Simulation summary

Within DFT-r2SCAN, the silver aluminum sulfide AgAlS₂ (R3m, #160) is found to have a ΔE(VB1–VB2) of 0.00 eV.
Within DFT-r2SCAN, the nickel gold selenide NiAuSe₂ (P6₃/mmc, #194) is found to have a color coordinate L* of 70, an a* (CIELAB colour) of -8, a colour coordinate b* of 9 and a CIE 1976 a,b chroma of 12.
Within r2SCAN shifted to the HSE06 gap, Y₃CmZr₄O₁₄ (R3̄m, #166) is found to have an ordinary refractive index at 589 nm of 2.04 and a refractive index at 589 nm for light polarized along c of 2.05.
Within r2SCAN+rVV10 with HSE06 band edges, a selenium-on-tin antisite defect in Sn₂TeSe₆ (C2/m, #12) (Δμ at the growth limit of lowest defect ΔHf) (remark: further charges may be stable) is found to have a formation energy (EF = Eg/2) of 0.62 eV.
Bi₃CmO₆ (R3, #146) was studied in r2SCAN shifted to the HSE06 gap, where its ordinary refractive index at 589 nm equals 2.50 and its refractive index at 589 nm for light polarized along c equals 2.46.
the manganese zinc carbide Mn₂ZnC (R3̄m, #166) was studied in DFT-r2SCAN, where its enthalpy of formation equals -0.08 eV per atom.
Within DFT-r2SCAN, ScNb2Si2 (P4/mbm) is found to have an optical absorption per unit volume of a small spherical particle in water between 400 and 700 nm of 11 μm²/μm³ and an optical absorption per unit volume of a small spherical particle in water between 700 and 1350 nm of 4.6 μm²/μm³.
Within DFT-r2SCAN, AgPS2 (C2/c) is found to have a stiffness coefficient c46 of -9.9 GPa.
AmKPo₂ (R3̄m, #166) was studied in r2SCAN+rVV10, where its Vzz(K) equals -0.69 ×10²¹ V/m², its EFG asymmetry parameter η at the K site equals 0.00, its magnitude of the K quadrupole coupling constant equals 1.00 MHz, its position of the highest-frequency peak in the potassium NQR spectrum equals 0.500 MHz, its Vzz(Po) equals 2.51 ×10²¹ V/m² and its EFG asymmetry parameter η at the Po site equals 0.00.
The (101) surface of lanthanum yttrium tin oxide La₂Y₂Sn₂O (I4/mmm, #139) (top layer YO, then La and, on the other side, top layer La, then Sn) was studied in DFT-r2SCAN, where its γ_avg equals 1.07 J/m2 and its azimuthally averaged mean surface stress (tensile > 0) equals 1.0 N/m.
The (310) surface of La2CrO6 (C2/c) (ending in O over 4 O, from the bulk band edges) was studied in DFT-r2SCAN, where its surface electron affinity χ equals 4.50 eV.
Zn₂SiO₄ (Pbca, #61) was studied in DFT-r2SCAN, where its phonon free energy at 50 K equals 78 meV/atom, its phonon free energy at 100 K equals 77 meV/atom, its phonon free energy at 200 K equals 68 meV/atom, its phonon free energy at 298 K equals 53 meV/atom, its phonon free energy at 600 K equals -29 meV/atom and its phonon free energy at 1000 K equals -189 meV/atom.
Within r2SCAN+SOC, holes in lanthanum titanium phosphide La₃TiP₅ (P6₃/mcm, #193) (remark: The undoped crystal's own electrons and holes change the coefficient by 10 μV/K or more up to 10²¹ per cm³ at 300 K, up to 10²¹ at 600 K and up to 10²¹ at 900 K, and the second set's often at heavier doping and lower temperature too. Those values hang on the overlap, and on giving electrons and holes the same relaxation time. r2SCAN can close a real gap. HSE06 gives these bands no gap) is found to have a thermopower S with 1e+18 carriers/cm³ at 900 K of 25 uV/K, a thermopower S with 1e+19 carriers/cm³ at 900 K of 25 uV/K, a thermopower S with 1e+20 carriers/cm³ at 900 K of 24 uV/K and a thermopower S with 1e+21 carriers/cm³ at 900 K of 18 uV/K.
Within DFT-r2SCAN, the manganese cobalt arsenide MnCo₂As (Cmcm, #63) is found to have a shear modulus of 50 GPa and a modulus of elasticity of 132 GPa.
Within HSE06+SOC, AgYSrTe₂Se (Cmcm, #63) is found to have an undoped Seebeck coefficient at 900 K in the density-of-states scattering model of -118 uV/K.
the Co-Ti-In compound Co₂TiIn (Fm3̄m, #225) was studied in DFT-r2SCAN, where its orbital-resolved DOS at EF for Co 3d (eV⁻¹ per Co atom) equals 0.28, its orbital-resolved DOS at EF for Ti 3d (eV⁻¹ per Ti atom) equals 0.36, its orbital-resolved DOS at EF for In 5s (eV⁻¹ per In atom) equals 0.008 and its orbital-resolved DOS at EF for In 5p (eV⁻¹ per In atom) equals 0.15.
WMoTe3Se (P3m1) (at 600 K) was studied in r2SCAN+rVV10, where its cubic force at classical thermal amplitudes (% of harmonic) equals 19, its 4ph percentage of the scattering rate of heat-carrying modes equals 5 and its tunnelling contribution as a percentage of thermal conductivity equals 1.
Within DFT-HSE06, Li on Zn's site next to Sn on In's site in InGaZnO4 (P2/m) (an ordered alloy) is found to have a (+2/+1) thermodynamic transition level above the valence band edge of 0.10 eV, a (+2/+1) thermodynamic transition level below the conduction band edge of 2.88 eV, a (+1/0) thermodynamic transition level above the valence band edge of 0.19 eV and a (+1/0) thermodynamic transition level below the conduction band edge of 2.79 eV.
Within DFT-r2SCAN, the Fe-Zn compound Fe₄Zn₅ (I4/mmm, #139) is found to have an electronic density of states at the Fermi level N(EF) of 0.40 per eV per atom.
the Hf-Ti compound Hf₃Ti (Pmm2, #25) was studied in DFT-r2SCAN, where its electronic density of states at the Fermi level N(EF) equals 0.69 per eV per atom.
the copper silver chloride Cu₃AgCl₄ (I4̄2m, #121) was studied in DFT-PBEsol, where its minimum optical phonon frequency ω_min at the Γ point (imaginary modes negative) equals 17.13 cm-1.
Within r2SCAN+rVV10, Na3Y2UTe6 (C2/m) is found to have a convex hull distance ΔE_hull of 2 meV/atom, a cohesive energy Ec of 4.19 eV per atom, a volumetric mass density of 5.45 g/cc and a formation energy E_f calculated with spin–orbit coupling (SOC) of -1.417 eV per atom.
the thallium strontium uranium oxide Tl₄SrU₃O₁₂ (Im3̄m, #229) was studied in r2SCAN shifted to the HSE06 gap+SOC, where its direct optical absorption onset E_onset at 10 μm⁻¹ equals 3.88 eV, its α_dir(589 nm) equals 0.00 per μm and its theoretical maximum power conversion efficiency of a 0.5 μm thick solar cell from direct absorption equals 2.1 %.
Within r2SCAN+rVV10, NpOAt (P4/nmm, #129) is found to have a Vzz(O) of -0.60 ×10²¹ V/m², an EFG asymmetry parameter η at the O site of 0.84, a magnitude of the O quadrupole coupling constant of 0.372 MHz, a position of the highest-frequency peak in the oxygen NQR spectrum of 0.101 MHz, a Vzz(At) of 1.84 ×10²¹ V/m² and an EFG asymmetry parameter η at the At site of 0.47.
the iridium nickel silicide IrNiSi₄ (P4/mmm, #123) was studied in HISS, where its volume equals 13.8 Å³/atom.
Within r2SCAN+rVV10, a film of Cr(110) on CaWO₄(001) (remark: this method failed a lab check: a work of adhesion's change between two substrates) is found to have an interface separation energy of 1.54 J/m2, a Wad (capped at 2γ_metal) of 1.54 J/m2 and a θc of 121 deg.
MnCo3Al2 (P4/mmm) was studied in DFT-r2SCAN, where its volume equals 11.5 Å³/atom.
R-3m MoB2(10-14) on I-42m Zr3GeO8(101) was studied in r2SCAN+rVV10 (remark: this method failed a lab check: work of separation), where its work of separation per unit area equals 1.62 J/m2.
the Rb-Na-Li-Bi compound RbNaLiBi (R3m, #160) was studied in r2SCAN+rVV10, where its minimum Li–Bi interatomic distance equals 2.97 Å, its minimum Na–Li interatomic distance equals 3.13 Å and its minimum Rb–Na interatomic distance equals 3.56 Å.
Within r2SCAN+rVV10, Cs₃OAt (P6₃/mmc, #194) is found to have a calculated band gap of 1.83 eV.
Within a hybrid's calculation of manganese's light (HSE06 ΔSCF on r2SCAN+U's structure, scaled to measurement), Zn₁₆Mg₅Li₄Se₂₁Cl₄ (I4̄m2, #119) (ion: Mn2+) is found to have a Mn²⁺ emission energy of 2.04 eV.
Within DFT-r2SCAN, an arsenic-on-tin substitution in Hf-Pd-Sn compound HfPd₉Sn₂ (P4/mmm, #123) (1 out of 4) is found to have a lattice constant a of 3.984 Å, a c of 11.96 Å, an average bond length at the dopant site (12 nearest neighbors) of 2.820 Å and a ΔV/V (per-atom volumes) of -0.783 %.